DFT-r2SCAN gives Cu1 Ge2 La1 Mg1 [I-4m2, no. 119] a single-crystal elastic constant C11 of 147 GPa, a single-crystal elastic constant C12 of 45.0 GPa, a single-crystal elastic constant C13 of 53.3 GPa, a single-crystal elastic constant C33 of 113 GPa, a single-crystal elastic constant C44 of 44.0 GPa and a single-crystal elastic constant C66 of 45.2 GPa.
PBEsol+DMFT predicts that Ta2CrFe [Fm-3m] has a maximum dynamically screened moment of a d shell in the paramagnetic state of 0.258 Bohr magnetons, a highest instantaneous on-site magnetic moment of the d electrons of 1.771 Bohr magnetons and a m*/m_band of 1.298.
DFT-r2SCAN gives Ga1 Sc1 Y1 [P-62m, no. 189] an electron occupation of the 4d subshell per yttrium atom of 2.0, an Y 4d-band center vs. EF (occupied states) of -1.36 eV, an electron occupation of the 3d subshell per scandium atom of 1.7, a Sc 3d-band center vs. EF (occupied states) of -1.07 eV, an electron occupation of the 4s subshell per gallium atom of 1.2 and a Ga 4s-band center vs. EF (occupied states) of -6.11 eV.
DFT-r2SCAN gives Ga1 Mg6 Zn2 [Immm, no. 71] a formation energy of -0.07 eV atom⁻¹.
r2SCAN+U predicts that Co1 Ir1 La1 O6 Ra1 [P1, no. 1] has a formation energy of -2.17 eV atom⁻¹.
r2SCAN+rVV10 gives C4H11N9O8 [P-1] a DOS effective mass md* of the conduction band of 13 m_e, an effective density of states for electrons at T = 300 K of 1.2e+21 per cm³, an energy separation to the next conduction band of 0.01 eV, an effective mass of a hole (m*h) of 8.1 m_e, a mh* (DOS) of 6.9 m_e and a NV (300 K) of 4.6e+20 per cm³.
DFT-r2SCAN gives Ba1 Mn2 Nd2 O7 [I4/mmm, no. 139] (remark: 4f moments left out; the magnetic order is undecided) a largest local moment of 3.37 Bohr magnetons, a spontaneous magnetization of 0.60 T, a magnitude of the spin polarisation of the Fermi-level density of states of 100 % and a ferromagnetic stabilization energy relative to the lowest competing magnetic order of 0.0 meV per magnetic atom.
DFT-r2SCAN predicts that LiH2PO4 [Pna21] (at 300 K) has a v_median of heat-carrying phonons of 2.8 km s⁻¹.
r2SCAN+rVV10 with HSE06 band edges predicts that an InN(11-20)/BP(111)B junction has a valence band lineup (InN measured from BP) of -0.54 eV and a conduction band lineup (InN measured from BP) of -1.81 eV.
Measurements on O6 Te1 Zn3 (C2/c) find a volume of 11.32 Å³/atom (293 K, diffraction). DFT-r2SCAN gives O6 Te1 Zn3 [R-3, no. 148] a volume per atom of 11.2 Å³ per atom.
r2SCAN+rVV10 predicts that Br4 Cs2 I2 Sn1 [I4/mmm, no. 139] has a VB1–VB2 splitting of 0.00 eV.
DFT-r2SCAN gives Cr1 Mo1 [Imma, no. 74] an electron occupation of the 4d subshell per molybdenum atom of 5.2, a Mo 4d-band center vs. EF (occupied states) of -2.84 eV, an electron occupation of the 3d subshell per chromium atom of 5.0 and a Cr 3d-band center vs. EF (occupied states) of -2.32 eV.
DFT-r2SCAN predicts that a V_Co⁰ center in Co3 Si2 Zr1 [P6/mmm, no. 191] (relative to the pure elements, supercell of 36 atoms) has a formation enthalpy of 1.96 eV.
DFT-PBEsol gives Li2BrClF8 [P-4] a Hill shear modulus of 4.29 GPa, a Hill-averaged Young's modulus of 11.05 GPa, a highest Gamma-point phonon wavenumber of the calculated cell of 569.7 cm^-1, an E_mix (ref. LiBrF4 and LiClF4, both I-4) of 1.506 meV/atom, a Poisson's ratio νH in the Hill approximation of 0.289 and an aggregate compressional wave velocity VP of 2.421 km s⁻¹.
DFT-r2SCAN gives Sc9C2Bi3 [P-3m1] an electron occupation of the 3d subshell per scandium atom of 1.9, a Sc 3d-band center vs. EF (occupied states) of -2.04 eV, an electron occupation of the 2p subshell per carbon atom of 3.5, a C 2p-band center vs. EF (occupied states) of -3.10 eV, an electron occupation of the 6s subshell per bismuth atom of 1.6 and a Bi 6s-band center vs. EF (occupied states) of -12.06 eV.
DFT-PBEsol predicts that C1 Sn1 Ta1 Zr1 [P-3m1, no. 164] has a volume per atom of 16.4 Å³ per atom.
DFT-r2SCAN predicts that Pd4 Sn1 Y1 [C2/m, no. 12] has an imaginary part of the interband dielectric function at 0.5 eV of 60, an imaginary part of the interband dielectric function at 0.75 eV of 59, an imaginary part of the interband dielectric function at 1 eV of 37, an imaginary part of the interband dielectric function at 1.25 eV of 27, an imaginary part of the interband dielectric function at 1.5 eV of 21 and an imaginary part of the interband dielectric function at 2 eV of 15.
DFT-r2SCAN gives Au2 Cu1 Si1 [Imm2, no. 44] a Vzz at the Cu nucleus of -2.04 ×10²¹ V/m², a magnitude of the Cu quadrupole coupling constant of 10.8 MHz, a highest Cu NQR frequency of 5.42 MHz, a Vzz at the Si nucleus of -4.26 ×10²¹ V/m² and an asymmetry parameter η of the Si EFG tensor of 0.90.
mTASK predicts that TaPt2 [I4/mmm] has a N(E) within ~0.2 eV of EF of 0.338 states/eV per atom and a Fermi-surface average of vF of 6.164 10⁵ m/s.
DFT-r2SCAN predicts that Li4TaO5 [I4/m] has an optical dielectric constant (real part, 633 nm) of 1.3 and a dielectric loss factor ε″ at 633 nm wavelength of 0.67.
Measurements on MgB2 (P6/mmm) find a linear thermal expansion coefficient of 8.3 10⁻⁶/K (298 K, approximate value). DFT-r2SCAN predicts that AlB2-type MgB2 [P6/mmm] has an average linear coefficient of thermal expansion (CTE) at 100 K of 2.2 10⁻⁶/K, an average linear coefficient of thermal expansion (CTE) at 200 K of 6.2 10⁻⁶/K, an average linear coefficient of thermal expansion (CTE) at 300 K of 8.8 10⁻⁶/K, an average linear coefficient of thermal expansion (CTE) at 400 K of 10.3 10⁻⁶/K, an average linear coefficient of thermal expansion (CTE) at 500 K of 11.1 10⁻⁶/K and an average linear coefficient of thermal expansion (CTE) at 700 K of 12.0 10⁻⁶/K.
r2SCAN+rVV10 predicts that Na2 Pu1 Se3 [C2/m, no. 12] has an effective mass of holes in the b direction of 0.80 m_e and an a-axis hole effective mass of 6.3 m_e.
HSE06 + SOC predicts that P1 Pt1 Sc1 [Pnma, no. 62] has a thermopower S (undoped, c direction, 300 K) of -3 uV/K, a thermopower S (undoped, c direction, 600 K) of -4 uV/K and a thermopower S (undoped, c direction, 900 K) of -6 uV/K.
r2SCAN with HSE06 band edges gives a Be_Si center in barylite-1O (BaBe2Si2O7) (remark: further charges may be stable) a (0/-) CTL above the VBM of 2.19 eV, a (0/-) CTL below the CBM of 5.45 eV, a (-/2-) CTL above the VBM of 2.93 eV and a (-/2-) CTL below the CBM of 4.71 eV.
DFT-r2SCAN gives Au3 In2 Sn2 [C2/m, no. 12] a CIELAB lightness L* of 89, an a* (CIELAB colour) of 0.00, a CIELAB b* (+ yellow, − blue) of -2 and a chroma C* of 2.
DFT-r2SCAN gives O6 Sc1 Sn1 Ta1 [P4_2nm, no. 102] a single-crystal elastic constant C11 of 269 GPa, a single-crystal elastic constant C12 of 183 GPa, a single-crystal elastic constant C13 of 146 GPa, a single-crystal elastic constant C33 of 442 GPa, a single-crystal elastic constant C44 of 99.7 GPa and a single-crystal elastic constant C66 of 207 GPa.
r2SCAN+rVV10 predicts that C8H14 [P2_1/c, no. 14] has a formation energy of -0.07 eV atom⁻¹.
DFT-HSE06 gives Ba2 O6 Se1 Sr1 [Fm-3m, no. 225] a calculated direct band gap of 4.721 eV.
DFT-r2SCAN gives Li2Mo3S4 [P-1] a calculated band gap Eg of 1.53 eV.
r2SCAN with HSE06 band edges gives a H_i center in P2 S6 Zn1 [C2/c, no. 15] a (+/-) CTL above the VBM of 1.36 eV and a (+/-) CTL below the CBM of 1.68 eV.
r2SCAN+rVV10 shifted to the HSE06 gap predicts that Cs1 Hg1 Pr1 Se3 [Cmcm, no. 63] has a na(589 nm) of 2.71, a n (E ∥ b, λ = 589 nm) of 2.54 and a RI at 589 nm (along c) of 2.78.
DFT-PBEsol predicts that In2 Li1 Sb1 Te2 [I-4m2, no. 119] has a harmonic average of the effective mass of holes over crystal directions of 0.144 m_e, a Hill shear modulus of 13.13 GPa, a Hill-averaged Young's modulus of 34.45 GPa, an elastic modulus C11 of 59.37 GPa and an elastic modulus C12 of 15.39 GPa.